Calculations on LiNbO3-type ZnTiO3 (R3c) with HISS yield a calculated largest E_g near the Fermi energy of 5.383 eV and a calculated energy gap between occupied and unoccupied states of 5.383 eV. When ZnTiO3 (R-3) is measured, the band gap is 3.06 eV.
Calculations on a neutral vacancy on the Bi sublattice (VBi) in Bi2BrS4Sc (C2/m) (supercell of 48 atoms) with HSE yield a calculated largest E_g near the Fermi energy of 1.468 eV, a calculated energy gap between occupied and unoccupied states of 0.934 eV and a net μ_spin per cell of 1 μ_B.
With HSE, we obtain for a substitutional In impurity at the Cd site (InCd) (site 1 of 5) in Cd5S6Zn (Pm) (substitution level 1/20) a calculated largest E_g near the Fermi energy of 1.992 eV and a calculated energy gap between occupied and unoccupied states of 0.000 eV.
Calculations on a substitutional Sb impurity at the Pb site (SbPb) in laurionite-type HIOPb (12.5% Sb-doped) with optB88-vdW yield a calculated largest E_g near the Fermi energy of 1.560 eV and a calculated energy gap between occupied and unoccupied states of 0.563 eV.
With r²SCAN+D4, we obtain for a neutral vacancy on the K sublattice (VK) (site 2 of 2) in K2O5S2 (P21/m) (supercell of 36 atoms) a calculated largest E_g near the Fermi energy of 3.631 eV and a calculated energy gap between occupied and unoccupied states of 0.000 eV.
With HSE, we obtain for CdHg3S2Te2 (Amm2) a calculated largest E_g near the Fermi energy of 0.205 eV and a calculated energy gap between occupied and unoccupied states of 0.205 eV.
With rev-vdW-DF2, we obtain for Br substituting for O (6-fold site) in KNbO3 (Amm2) (1 in 18) a calculated largest E_g near the Fermi energy of 1.693 eV and a calculated energy gap between occupied and unoccupied states of 0.000 eV.
Calculations on a substitutional Nb impurity at the Mo site (NbMo) in Bi2MoO6 (P42/mnm) (substitution level 1/4) with r²SCAN yield a calculated largest E_g near the Fermi energy of 0.968 eV and a calculated energy gap between occupied and unoccupied states of 0.000 eV. Experimentally, undoped Bi2MoO6 (Pca21) has a band gap of 2.7 eV (approximate value).
Calculations on Mo2S7TeW2 (Pm) with HSE06+D3(BJ) yield a calculated largest E_g near the Fermi energy of 1.090 eV and a calculated energy gap between occupied and unoccupied states of 1.090 eV.
With HSE, we obtain for Br substituting for Se (site 2 of 3) in Rb2Sb2SSe3 (P1) (1 in 12) a calculated largest E_g near the Fermi energy of 1.411 eV, a calculated energy gap between occupied and unoccupied states of 1.411 eV, a net μ_spin per cell of 1 μ_B and a maximum atom-resolved spin moment of 0.312 μ_B.
With r²SCAN, we obtain for Cd5S3Se2 (Immm) a calculated largest E_g near the Fermi energy of 0.249 eV and a calculated energy gap between occupied and unoccupied states of 0.249 eV.
With HSE, we obtain for a substitutional Hg impurity at the Ag site (HgAg) in chalcopyrite AgGaS2 (I-42d) (substitution level 1/8) a calculated largest E_g near the Fermi energy of 1.698 eV and a calculated energy gap between occupied and unoccupied states of 0.000 eV. In experiments on undoped AgGaS2 (I-42d), the band gap is 2.62 eV (298 K).
Calculations on CdHg2SeTe2 (Imm2) with HSE yield a calculated largest E_g near the Fermi energy of 0.250 eV and a calculated energy gap between occupied and unoccupied states of 0.250 eV.
Calculations on a substitutional Ga impurity at the Te site (GaTe) in Bi2O5Te (Aem2) (substitution level 1/4) with rVV10 yield a calculated largest E_g near the Fermi energy of 2.168 eV and a calculated energy gap between occupied and unoccupied states of 0.052 eV. In experiments on undoped Bi2O5Te (Aem2), the band gap is 3.21 eV.
Calculations on Sc3In2Al3N8 (R3m) with HSE yield a calculated largest E_g near the Fermi energy of 1.944 eV and a calculated energy gap between occupied and unoccupied states of 1.944 eV.
With HSE, we obtain for a substitutional Cr impurity at the Si site (CrSi) in ilmenite-type O3SiZn (R-3) (substitution level 1/8) (remark: doubtful) a calculated largest E_g near the Fermi energy of 2.338 eV.
With HSE, we obtain for a substitutional La impurity at the Y site (LaY) in Ge2O8TaY (I-4m2) (substitution level 1/4) a calculated largest E_g near the Fermi energy of 5.072 eV and a calculated energy gap between occupied and unoccupied states of 5.072 eV.
With HSE, we obtain for a substitutional P impurity at the vanadium site (P_V) in α-Cu3O8V2 (substitution level 1/4) a calculated largest E_g near the Fermi energy of 2.972 eV, a calculated energy gap between occupied and unoccupied states of 2.972 eV, a net μ_spin per cell of 5.999 μ_B and a maximum atom-resolved spin moment of 0.764 μ_B. Measurements on undoped Cu3O8V2 (P-1) find a band gap of 2.18 eV (powder, diffuse reflectance).
Calculations on a substitutional Pb impurity at the Ge site (PbGe) in GeMg2O4 (Fd-3m) (substitution level 1/8) with r²SCAN50 yield a calculated largest E_g near the Fermi energy of 8.036 eV and a calculated energy gap between occupied and unoccupied states of 8.036 eV. Experiment gives GeMg2O4 (spinel, Fd-3m) an optical gap of 5.1 eV (film, spectroscopic ellipsometry).
With HSE, we obtain for GaNbO4 (I-4) a calculated largest E_g near the Fermi energy of 6.571 eV and a calculated energy gap between occupied and unoccupied states of 6.571 eV.
With MVS, we obtain for AuBiRb2 (Cmcm) a calculated largest E_g near the Fermi energy of 1.703 eV and a calculated energy gap between occupied and unoccupied states of 1.703 eV.
With HSE, we obtain for a substitutional Sb impurity at the Te site (SbTe) (site 1 of 4) in Ge4STe3 (Cm) (substitution level 1/12) a calculated largest E_g near the Fermi energy of 0.409 eV and a calculated energy gap between occupied and unoccupied states of 0.000 eV.
With HSE, we obtain for a substitutional Ta impurity at the W site (TaW) (site 1 of 2) in O6Sr3W (R-3) (substitution level 1/4) a calculated largest E_g near the Fermi energy of 4.338 eV, a calculated energy gap between occupied and unoccupied states of 0.466 eV, a net μ_spin per cell of 1 μ_B and a maximum atom-resolved spin moment of 0.148 μ_B.
Calculations on 6H-SZn (P63mc) with DSH yield a calculated largest E_g near the Fermi energy of 3.954 eV and a calculated energy gap between occupied and unoccupied states of 3.954 eV. Experiment gives SZn (P63mc) a band gap of 3.84 eV (6H).